compound & space group & case & method & remark & result & experiment \\
\hline
tetragonal BaO2 & I4/mmm & -1% uniaxial strain along [100] & DFT (PBEsol) & - & lowest optical phonon frequency at Γ (imaginary shown as negative) 166.1 cm⁻¹ & - \\
monoclinic CuAlGe₂S₆ & C2/c & - & DFT (r2SCAN) & - & C44 21.9 GPa; C55 19.2 GPa; C66 32.6 GPa; C15 10.8 GPa; C25 6.5 GPa; C35 0.2 GPa & - \\
monoclinic AgSbS & C2/m & - & SCAN+rVV10 & - & cell volume per atom 23.6 Å3/atom & - \\
monoclinic Ba₇Sc₇F₃₄ & C2/m & - & DFT (r2SCAN) & - & average Bader charge of Ba 1.76 e; average Bader charge of Sc 2.17 e; average Bader charge of F -0.81 e & - \\
tetragonal In₃AlP₄ & I4̄2m & (100) in-plane biaxial strain of -2.4%, no out-of-plane cell relaxation & HISS+SOC & - & theoretical band gap Eg 2.51 eV & In3AlP4 (alloy, P63mc): band gap 2.05 eV (nanostructure, 300 K, cathodoluminescence) \\
ScAl₃(111) [Pm3̄m] on a Mo₃Te₄(101̄1) [R3̄] substrate & - & - & r2SCAN+rVV10 & - & work of separation per unit area 1.13 J m-2; minimum distance across the interface d_min 2.69 Å; ΔΦ (film relative to the substrate) -0.716 eV & - \\
Ca3SnSe4 & P4/mmm & - & DFT (r2SCAN) & - & r2SCAN band gap without spin-orbit coupling 0.51 eV & - \\
Ta3W4Mo & P4/mmm & - & DFT (r2SCAN) & - & DOS at the Fermi level (SOC included) 0.45 per eV per atom & - \\
Na3Li3HgCl8 & R-3m & - & DFT (r2SCAN) & - & conduction-band effective mass 0.60 mₑ & - \\
SrLa2YSe4 & P2/m & - & r2SCAN+rVV10 & - & ρλ figure of merit along the worst transport axis 19.9 ×10⁻¹⁶ Ω m² & - \\
trigonal BaBi₂O₆ & P3̄1m & valence-band holes & HSE06 + SOC & - & (PF/τ)_max (300 K) 26 ×10¹⁰ W/(m K² s) & - \\
orthorhombic CaHfN₂ & Pmmn & - & DFT (r2SCAN) & - & density ρ 6.535 g/cm3; mean nearest-neighbor separation 2.112 Å; unit cell dimension a 3.923 Å; cell length b 3.924 Å; unit cell dimension c 8.140 Å; ⟨d⟩ from the Hf site to its 5 NNs 2.097 Å & - \\
monoclinic CuZrF₆·4H₂O & P2₁/c & - & r2SCAN+rVV10 & - & C11 29.7 GPa; C12 16.2 GPa; C13 18.4 GPa; C22 70.1 GPa; C23 6.7 GPa; C33 48.6 GPa & - \\
YSc3In2N6 & Amm2 & -1.2% biaxial strain in the (001) plane & DFT (r2SCAN) & doubtful: two programs disagree under PBEsol & directionally averaged hole effective mass (harmonic mean) 0.668 mₑ & - \\
tetragonal LiBaInSb₂ & I4̄m2 & - & PET-OMat-S (machine-learned potential) & - & formation enthalpy -0.65 eV per atom & - \\
rhombohedral ZrTeS & R3m & - & r2SCAN+rVV10 & - & n(Zr 4d) per atom summed over filled states 2.7; n(Te 5s) per atom summed over filled states 1.8; EF-referenced center of mass of the occupied Te 5s partial DOS -11.13 eV; n(Te 5p) per atom summed over filled states 4.3; EF-referenced center of mass of the occupied Te 5p partial DOS -2.61 eV; n(S 3p) per atom summed over filled states 4.6 & - \\
hexagonal Y₃Mg₃PdAg₂ & P6̄2m & - & DFT (r2SCAN) & - & DOS at the Fermi level 0.97 per eV per atom & - \\
NdPd2Ge & Pnma & - & DFT (r2SCAN) & - & C11 155 GPa; C12 96.2 GPa; C13 94.9 GPa; C22 194 GPa; C23 87.5 GPa; C33 155 GPa & - \\
tetragonal TiNi₁₂ & I4/mmm & - & DFT (r2SCAN) & - & bulk modulus B0 205 GPa & - \\
C5H4N2O2 & P21/m & -3% uniaxial strain along [010] & DD-RSH-CAM & - & theoretical band gap Eg 6.46 eV & - \\
AuInSn & P-1 & - & DFT (r2SCAN) & - & 450 nm reflectance 73 %; 550 nm reflectance 72 %; 633 nm reflectance 72 %; 650 nm reflectance 72 % & - \\
AsP3 & Pm & - & r2SCAN+rVV10 & - & mean atoms-in-molecules (AIM) basin volume for As 21.9 Å^3; mean atoms-in-molecules (AIM) basin volume for P 20.9 Å^3 & - \\
trigonal Li₂UCl₆ & P3̄1c & - & r2SCAN+rVV10 & - & minimum Li–Cl interatomic distance 2.58 Å; minimum U–Cl interatomic distance 2.63 Å & - \\
monoclinic PaH₃F₉ & Cc & - & r2SCAN+rVV10 & - & net magnetization 0.066 T & - \\